Calculated properties

r²SCAN run on Ir3NiY4 (space group #47) finished: electric field gradient (EFG) V_zz at nickel nuclei = 0.94 ×10²¹ V/m², quadrupole asymmetry parameter for nickel = 0.20, Ni quadrupolar coupling magnitude = 3.66 MHz, maximum nickel nuclear quadrupole resonance (NQR) frequency = 1.84 MHz
r²SCAN run on MnW4V5 (space group #123) finished: mean-field ordering temperature = 2110 K, Weiss temperature = -2890 K, magnon bandwidth = 814 meV
r²SCAN+D3(BJ)-ATM run on CdCa3O4 (space group #47), -1.5% biaxial strain in the (001) plane finished: lowest zone-centre optic mode frequency (negative when imaginary) = 112.7 cm^-1, mean electronic dielectric constant ε_∞ = 3.923, zero-frequency electronic refractive index (directional average) = 1.980
r²SCAN run on In2Zn4Zr3 (space group #12) finished: elastic stiffness C44 = 79.6 GPa, elastic stiffness C55 = 58.5 GPa, elastic stiffness C66 = 79.4 GPa, elastic stiffness C15 = -7.5 GPa, elastic stiffness C25 = 4.5 GPa, elastic stiffness C35 = -13.9 GPa
r²SCAN run on In9Mg2Sr (space group #123) finished: worst-axis ρ_0λ = 14.5 ×10⁻¹⁶ Ω m²
r²SCAN+rVV10 run on IrBa2SbN (space group #123) finished: electric field gradient (EFG) V_zz at barium nuclei = 12.6 ×10²¹ V/m², quadrupole asymmetry parameter for barium = 0.26, Ba quadrupolar coupling magnitude = 71.9 MHz, maximum barium nuclear quadrupole resonance (NQR) frequency = 36.3 MHz, electric field gradient (EFG) V_zz at antimony nuclei = 45.2 ×10²¹ V/m², quadrupole asymmetry parameter for antimony = 0.00
r²SCAN with spin–orbit coupling run on PtPdFeMg (space group #216) finished: m_L(Fe) with spins along the a direction = 0.021 μB, m_L(Pd) with spins along the a direction = 0.019 μB, m_L(Pt) with spins along the a direction = 0.067 μB
r²SCAN run on monoclinic ZrO2 (space group #14), F_i–Mg_Zr complex (remark: Mg_Zr–F_i(-1) can rearrange into a lower defect; Mg_Zr–F_i can rearrange into a lower defect) finished: trap level E_t − E_v (3-/-) = 1.28 eV
r²SCAN+rVV10 and r²SCAN run on Ga2Te5 (space group Cc) finished: maximum longitudinal piezoelectric coefficient e_33* = 1.00 C/m2, effective d_33 along the optimum direction = 68.0 pC/N, maximum shear piezoelectric response d_shear = 173 pC/N, magnitude of the hydrostatic piezoelectric coefficient d_h = 4.5 pC/N, max. longitudinal piezo voltage constant g = 124 mV m/N, highest electromechanical coupling constant K² (thickness mode) = 5.3 %
HSE run on ZnInGaO4 (space group R3m), Ag on In's site finished: zero-phonon transition energy for hole capture by the q = -1 defect = 1.80 eV, E_rel (h⁺ capture at q = -1) = 0.87 eV, ⟨ħω⟩ (h⁺ capture, initial q = -1) = 43 meV, Huang–Rhys factor (lower bound) for hole capture in the -1 charge state = 20.3, classical hole capture barrier from the configuration coordinate diagram (initial charge -1) = 0.25 eV, emission maximum assuming radiative hole capture by a center of charge -1 = 0.93 eV
r²SCAN with spin–orbit coupling run on Cu2HgSnSe2S2 (space group C2), electrons (remark: The undoped crystal's own electrons and holes change the coefficient by 10 μV/K or more up to 10¹⁸ per cm³ at 300 K, up to 10¹⁹ at 600 K and up to 10¹⁹ at 900 K, and the second set's often at heavier doping and lower temperature too. Those values hang on the gap, and on giving electrons and holes the same relaxation time. r2SCAN can close a real gap. HSE06 gives these bands a gap of 0.49 eV) finished: Seebeck coefficient α for a doping density of 1e+18/cm³ at 600 K = -44 uV/K, Seebeck coefficient α for a doping density of 1e+19/cm³ at 600 K = -73 uV/K, Seebeck coefficient α for a doping density of 1e+20/cm³ at 600 K = -85 uV/K
HSE06 with spin–orbit coupling run on TiS2 (space group #166), n-type conduction finished: (S²σ/τ)_max at T = 300 K = 21 ×10¹⁰ W/(m K² s), (S²σ/τ)_max at T = 600 K = 62 ×10¹⁰ W/(m K² s), (S²σ/τ)_max at T = 900 K = 100 ×10¹⁰ W/(m K² s)
r²SCAN run on Mn12Y11C18 (space group #217) finished: mean Bader basin volume V_Bader of Y = 13.7 Å³, mean Bader basin volume V_Bader of Mn = 11.7 Å³, mean Bader basin volume V_Bader of C = 13.6 Å³
HSE run on SiP (space group #166) finished: calculated bandgap = 1.10 eV [experiment: SiP (Cmc21): band gap 1.71 eV]
HSE run on Zr6SiSb2 (space group P-62m) finished: DOS within ~0.2 eV of E_F = 0.271 states/eV per atom
r²SCAN run on Cu2PdLa2 (space group #12) finished: ΔE_f = -0.41 eV per atom
r²SCAN+U run on Sn2CrBa3O9 (space group #12) finished: modulus of elasticity in shear = 106 GPa, E-modulus = 261 GPa, Poisson's ratio = 0.23, density ρ = 6.98 g cm⁻³, hydrostatic bulk modulus = 162 GPa, Ranganathan–Ostoja-Starzewski anisotropy index = 0.02
r²SCAN+rVV10 run on Tl2SbSe3 (space group #12) finished: reflectance (λ = 450 nm) = 57 %, reflectance (λ = 550 nm) = 54 %, reflectance (λ = 633 nm) = 49 %, reflectance (λ = 650 nm) = 48 %
r²SCAN+U run on monoclinic CrBiO3, at 300 K finished: frequency at 50% cumulative lattice thermal conductivity for 100 nm grains = 65 cm^-1, frequency at 90% cumulative lattice thermal conductivity for 100 nm grains = 284 cm^-1
r²SCAN run on LiNbO3-type TiMgO3 finished: elastic stiffness C11 = 333 GPa, elastic stiffness C12 = 129 GPa, elastic stiffness C13 = 97.4 GPa, elastic stiffness C33 = 281 GPa, elastic stiffness C44 = 77.7 GPa, elastic stiffness C14 = 21.7 GPa
r²SCAN run on AuPd9V2 (space group #123) finished: Fermi-level density of states = 0.89 per eV per atom
r²SCAN run on SnAg3Mg4 (space group #166) finished: K_0 = 62 GPa
r²SCAN run on Ta3HfB4 (space group #25) finished: number of electrons in occupied 5d states per Hf atom = 3.1, normalized first moment of the occupied Hf 5d projected density of states about E_F = -2.72 eV, number of electrons in occupied 5d states per Ta atom = 3.9, normalized first moment of the occupied Ta 5d projected density of states about E_F = -2.95 eV, number of electrons in occupied 2p states per B atom = 2.5, normalized first moment of the occupied B 2p projected density of states about E_F = -4.28 eV
r²SCAN run on Ta5Ru3 (space group Im-3m) finished: total magnetic moment per atom = 0.00 μB per atom
r²SCAN with spin–orbit coupling run on HgCu2SiSe4 (space group #121), n-type conduction (remark: The undoped crystal's own electrons and holes change the coefficient by 10 μV/K or more up to 10¹⁸ per cm³ at 600 K and up to 10¹⁹ at 900 K, and the second set's often at heavier doping and lower temperature too. Those values hang on the gap, and on giving electrons and holes the same relaxation time. r2SCAN usually makes a gap too narrow. HSE06 gives these bands a gap of 0.88 eV) finished: peak relaxation-time-normalized power factor at 300 K with S at least 100 μV K⁻¹ in absolute value = 0.86 ×10¹⁰ W/(m K² s), peak relaxation-time-normalized power factor at 600 K with S at least 100 μV K⁻¹ in absolute value = 4.7 ×10¹⁰ W/(m K² s)
r²SCAN+rVV10 run on Tl2Dy2ZrSe6 (space group C2/m) finished: out-of-plane hole effective mass (⊥ ab) = 0.22 mₑ, hole mass along the b-axis = 0.66 mₑ, m_h* along a = 0.94 mₑ
HSE run on PbK2Cl8 (space group #12) finished: calculated min. direct gap = 2.80 eV, calculated E_g^SOC = 2.82 eV, calculated smallest same-k valence-to-conduction gap with SOC = 2.82 eV
r²SCAN+U run on CrF2 (space group #14) finished: width of the fully spin-polarized energy window below the VBM = 4.80 eV, opposite-spin CBM relative to the overall CBM = 0.65 eV
r²SCAN run on AlNi3Y3 (space group #63) finished: worst-axis ρ_0λ = 23.5 ×10⁻¹⁶ Ω m²
r²SCAN run on BiSm2O2 (space group #139) finished: reflectance (λ = 450 nm) = 18 %, reflectance (λ = 550 nm) = 13 %, reflectance (λ = 633 nm) = 61 %, reflectance (λ = 650 nm) = 63 %
r²SCAN run on In4Ni2Dy5 (space group #55) finished: ΔE_f = -0.62 eV per atom
HSE run on Mn2Ho2O7 pyrochlore (remark: 4f levels left out) finished: calculated bandgap = 2.72 eV